First-principles data

Formula	Symmetry	expt.	Functional	Remark	Result
Ba6La2Al4O15	P2/c	-	HSE06	-	computed least direct gap 5.68 eV; computed band gap with spin-orbit coupling 5.68 eV
Fr3AuCl2	Immm	-	HSE06	-	computed least direct gap 3.58 eV; computed band gap with spin-orbit coupling 3.31 eV; computed least direct gap with spin-orbit coupling 3.45 eV
RbK2NpS4	P2/m	-	HSE06	-	computed least direct gap 1.75 eV
Ba2V4Te3O18	C2/c	-	HSE06	-	computed least direct gap 4.25 eV; computed band gap with spin-orbit coupling 4.18 eV; computed least direct gap with spin-orbit coupling 4.23 eV
SmDy2ErN4	P2/m	-	HSE06	4f levels left out	computed least direct gap 0.79 eV
Na2TlHoBr6	R3	-	HSE06	4f levels left out	computed least direct gap 4.92 eV; computed band gap with spin-orbit coupling 4.52 eV; computed least direct gap with spin-orbit coupling 4.59 eV
EuVO4	I41/amd	-	HSE06	-	computed least direct gap 3.43 eV
PbSnS2	Pmc21	-	HSE06	-	computed least direct gap 1.58 eV
ordered W0.5Mo0.5S2	P-3m1	W0.5Mo0.5S2 (alloy, P63/mmc): smallest direct gap 1.86 eV (300 K, A exciton transition energy, exciton binding not added); W0.5Mo0.5S2 (alloy, P63/mmc): band gap 1.4 eV (photoluminescence at ambient conditions)	GW (G0W0@r2SCAN)	-	computed least direct gap 1.97 eV; quasiparticle weight at valence top 0.76; quasiparticle weight at conduction bottom 0.74; computed band gap with spin-orbit coupling 1.43 eV; computed least direct gap with spin-orbit coupling 1.78 eV
BiAlO3	R-3	-	r2SCAN+rVV10	-	computed least direct gap 3.67 eV; computed band gap with spin-orbit coupling 3.26 eV
fresnoite-type Na2VO(P2O7)	-	-	r2SCAN+U	-	computed least direct gap 2.66 eV
SnSe2	Fdd2	SnSe2 (phase not stated): smallest direct gap 1.97 eV (single crystal, 77 K, allowed direct transitions, n-type, optical absorption), band gap 1.0 eV (indirect, bulk)	HSE06	-	computed least direct gap 2.40 eV; computed band gap with spin-orbit coupling 2.30 eV
K3B6O10Cl	R3m	-	B3LYP	-	computed least direct gap 7.11 eV
Ag2Zr(PO4)2	P-3	-	HSE06	-	computed least direct gap 4.87 eV; computed band gap with spin-orbit coupling 4.71 eV
Y6IrCl10	P-1	-	HSE06	-	computed least direct gap 0.51 eV
InAl2P3	Cc	-	HSE06	-	computed least direct gap 2.51 eV; computed band gap with spin-orbit coupling 2.29 eV
Y2Cu2O5	I41/amd	-	r²SCAN	-	computed least direct gap 1.03 eV
V2O2(OH)3	Cm	-	HSE06	-	computed least direct gap 2.67 eV
Tl2WCl6	I4/mmm	-	GW (G0W0@HSE06)	-	computed least direct gap 2.18 eV; quasiparticle weight at valence top 0.79; quasiparticle weight at conduction bottom 0.79
CsRb2HgF5	I4/mcm	-	r²SCAN	-	computed least direct gap 2.47 eV; computed band gap with spin-orbit coupling 2.46 eV
La2Ge2VN5	P-421m	-	r²SCAN	-	computed least direct gap 1.70 eV
C8H20Cl4MoO2	P21/c	-	HSE06	-	computed least direct gap 1.83 eV
NaSr3TaO6	R-3c	-	GW (G0W0@r2SCAN)	-	computed least direct gap 6.19 eV; quasiparticle weight at valence top 0.76; quasiparticle weight at conduction bottom 0.83; computed band gap with spin-orbit coupling 6.18 eV; computed least direct gap with spin-orbit coupling 6.18 eV
Rb3Pb2NiF9	P-3m1	-	HSE06	-	computed least direct gap 5.34 eV; computed band gap with spin-orbit coupling 4.40 eV